First-principles data

Q: What does r2SCAN+rVV10 give for Sn$_{2}$Cd$_{2}$Sb$_{3}$P in #5?
A: The ΔH$_{f}$ is -0.06 eV/atom.

Q: What does r2SCAN+U and HSE06 give for La2MnGaO6 in P21/c?
A: The high-frequency dielectric constant is 4.73, the ionic dielectric constant is 20.7, the RI is 2.17, the birefringence is 0.132, the below-bandgap Fresnel reflectance is 0.137 and the high-frequency polarizability α$_{∞}$ is 16.0 Å³ per formula unit.

Task: estimate the r2SCAN+SOC result for 1T-VS$_{2}$.
Answer: orbital magnetic moment of vanadium with spins along c -0.013 μ_B and orbital magnetic moment of vanadium with spins along the b axis -0.019 μ_B

Q: What does r2SCAN+rVV10 give for Cu3VSeS3 in Pmn21?
A: The volumetric mass density is 4.75 g/cc, the signed distance to the hull of all other phases (positive above) is 94 meV/atom and the cohesive energy of the solid is 4.23 eV/atom.

Task: estimate the r2SCAN+rVV10 shifted to the HSE06 gap result for C$_{8}$H$_{18}$O$_{4}$S$_{4}$ in #15.
Answer: direct absorption onset at α = 1 μm⁻¹ 5.24 eV, calculated absorption threshold measured from the band-gap energy 0.03 eV, direct absorption onset at α = 10 μm⁻¹ 5.26 eV, linear absorption coefficient (direct transitions, 589 nm) 0.00 per μm and ideal solar conversion efficiency of a 0.5 micron thick PV cell without phonon-assisted absorption 0.0 %

Q: What does r2SCAN+SOC give for PdRhCoNb in #47?
A: The orbital magnetic moment of niobium with spins along the b axis is -0.007 μ_B and the orbital magnetic moment of cobalt with spins along the b axis is 0.059 μ_B.

Q: What does DFT-r2SCAN give for CsPrP4O12 in P21?
A: The 5p orbital population per Cs atom (occupied states) is 6.0, the cesium 5p band centre (filled states only, valence band top at zero) is -5.59 eV, the 5d orbital population per Pr atom (occupied states) is 1.1, the praseodymium 5d band centre (filled states only, valence band top at zero) is -3.45 eV, the 3p orbital population per P atom (occupied states) is 1.1 and the phosphorus 3p band centre (filled states only, valence band top at zero) is -5.45 eV.

Task: estimate the r2SCAN+U result for MnO$_{5}$P in #15.
Answer: electric field gradient (EFG) V$_{zz}$ at manganese nuclei 2.78 ×10²¹ V/m², EFG asymmetry (Mn) 0.28, Mn quadrupolar coupling constant C$_{Q}$ (absolute value) 22.2 MHz, max. NQR freq. (Mn) 6.55 MHz, electric field gradient (EFG) V$_{zz}$ at phosphorus nuclei 0.43 ×10²¹ V/m² and EFG asymmetry (P) 0.09

Task: estimate the DFT-r2SCAN result for InAgCa$_{6}$ in #139.
Answer: distance to the convex hull 68 meV/atom, cohesive energy of the solid 2.44 eV/atom and volumetric mass density 2.76 g/cc

Task: estimate the DFT-r2SCAN result for Mo$_{3}$N$_{2}$ in #167.
Answer: real part of the dielectric constant at a wavelength of 633 nm 0.09 and absorptive part ε$_{2}$ of the complex permittivity for 633 nm light 27

Q: What does r2SCAN+SOC give for CrMn$_{4}$Se$_{8}$ in #166?
A: The orbital magnetic moment of chromium with spins along c is -0.010 μ_B.

Task: estimate the DFT-r2SCAN result for ScZn$_{2}$BiO$_{6}$ in #146.
Answer: Bi-projected mean phonon frequency 159 cm^-1, Zn-projected mean phonon frequency 166 cm^-1, Sc-projected mean phonon frequency 270 cm^-1 and O-projected mean phonon frequency 412 cm^-1

Q: What does r2SCAN with HSE06 band edges give for a missing O atom in V$_{2}$Te$_{2}$O$_{9}$ in #14 (Wyckoff position 4e at (0.19, 0.64, 0.95)) (remark: further charges may be stable)?
A: The transition level ε(2+/+) measured from the VBM is 2.10 eV and the transition level ε(2+/+) measured down from the CBM is 1.13 eV.

Task: estimate the DFT-r2SCAN result for In$_{4}$Ir$_{2}$Y$_{5}$ in #55.
Answer: nearest-neighbour Y–Ir distance 2.79 Å, nearest-neighbour Ir–In distance 2.89 Å and nearest-neighbour Y–In distance 3.19 Å

Task: estimate the DFT-r2SCAN result for ScIn(AsO4)2 in I-4m2.
Answer: highest infrared-active longitudinal optical mode frequency 938 cm^-1

Task: estimate the DFT-r2SCAN result for Co3B in Pnma.
Answer: volumetric mass density 8.44 g/cc, cohesive energy of the solid 5.17 eV/atom and DOS(E$_{F}$) 0.78 per eV per atom
As measured, Co3B (Pnma) has a density of 8.13 g/cm³ (orthorhombic, theoretical density).

Q: What does DFT-r2SCAN give for ScMg4Ag5 in P4/mmm?
A: The Im ε$_{inter}$ at ħω = 0.5 eV is 109, the Im ε$_{inter}$ at ħω = 0.75 eV is 38, the Im ε$_{inter}$ at ħω = 1 eV is 17, the Im ε$_{inter}$ at ħω = 1.25 eV is 12, the Im ε$_{inter}$ at ħω = 1.5 eV is 11 and the Im ε$_{inter}$ at ħω = 2 eV is 12.

Q: What does DFT-r2SCAN give for ZnAgLaAs$_{2}$ in #10?
A: The ΔH$_{f}$ is -0.84 eV/atom.

Task: estimate the DFT-HSE06 result for CaSb in #194 (under biaxial strain of +4.5% in the (0001) plane, other dimensions fixed).
Answer: calculated band gap 0.00 eV

Q: What does DFT-r2SCAN give for TcOF$_{2}$ in #52?
A: The average Bader volume of Tc is 11.1 Å³, the average Bader volume of O is 15.0 Å³ and the average Bader volume of F is 14.8 Å³.

Q: What does DFT-r2SCAN give for Al$_{9}$Ni$_{2}$Ca in #191?
A: The intensity reflection coefficient at 450 nm is 65 %, the intensity reflection coefficient at 550 nm is 68 %, the intensity reflection coefficient at 633 nm is 63 % and the intensity reflection coefficient at 650 nm is 63 %.

Task: estimate the DFT-HSE06 result for Mn$_{5}$Si$_{2}$O$_{10}$ in #14.
Answer: calculated band gap 2.86 eV

Q: What does r2SCAN+U+rVV10 give for Co$_{2}$KSbCl$_{8}$ in #148?
A: The 5p orbital population per Sb atom (occupied states) is 1.9, the 3p orbital population per Cl atom (occupied states) is 5.5 and the chlorine 3p band centre (filled states only, valence band top at zero) is -2.27 eV.

Q: What does r2SCAN+rVV10 give for SiO$_{2}$(100) [P4$_{1}$2$_{1}$2] covered by ZnTe(110) [F-43m]?
A: The shortest distance across the interface is 1.83 Å.

Q: What does DFT-r2SCAN give for the (100) facet of WAlDyO$_{6}$ in #33?
A: The surface energy σ is 1.25 J m⁻².

Q: What does DFT-HSE06 give for CdYKBr$_{6}$ in #163?
A: The calculated lowest direct bandgap is 4.71 eV, the calculated SOC-corrected band gap is 4.57 eV and the calculated minimum direct band gap with spin-orbit coupling is 4.57 eV.

Q: What does r2SCAN+U+rVV10 give for Mn$_{3}$K$_{2}$Br$_{8}$ in #12?
A: The density-of-states mass of conduction electrons is 0.77 m_e, the electron effective density of states (Nc) at 300 K is 1.7e+19 cm⁻³, the energy separation to the next conduction band of the same spin is 0.18 eV, the hole eff. mass is 14 m_e, the m*$_{DOS}$,h is 8.3 m_e and the N$_{V}$ (300 K) is 6e+20 cm⁻³.

Task: estimate the r2SCAN+rVV10 result for Na$_{2}$SeO$_{4}$ in #70.
Answer: bulk modulus B$_{0}$ 47 GPa

Task: estimate the DFT-HSE06 result for MoP$_{2}$ in #227.
Answer: calculated band gap 0.00 eV
Experiment gives MoP2 (orthorhombic Cmc21) a band gap of 0 eV (metallic, no gap).

Task: estimate the DFT-r2SCAN result for Au$_{3}$K$_{2}$ in #71.
Answer: bulk modulus B$_{0}$ 40 GPa

Task: estimate the r2SCAN+SOC result for PbIn$_{2}$HgCl$_{4}$ in #12 (remark: doubtful: it includes the strain energy of another functional's geometry).
Answer: ΔH$_{f}$ -0.93 eV/atom

Task: estimate the DFT-r2SCAN result for In$_{3}$PdLa$_{2}$CaGe$_{2}$ in #38.
Answer: unscreened intraband plasma energy 2.77 eV, minimum unscreened ħω_p over polarizations 2.64 eV, energy of the lowest-lying plasmon 12.86 eV, solar absorptance at zero transmittance 46 %, visible light transmittance of a 10 nm film 20 % and spectral width of the indefinite-permittivity range 0.00 eV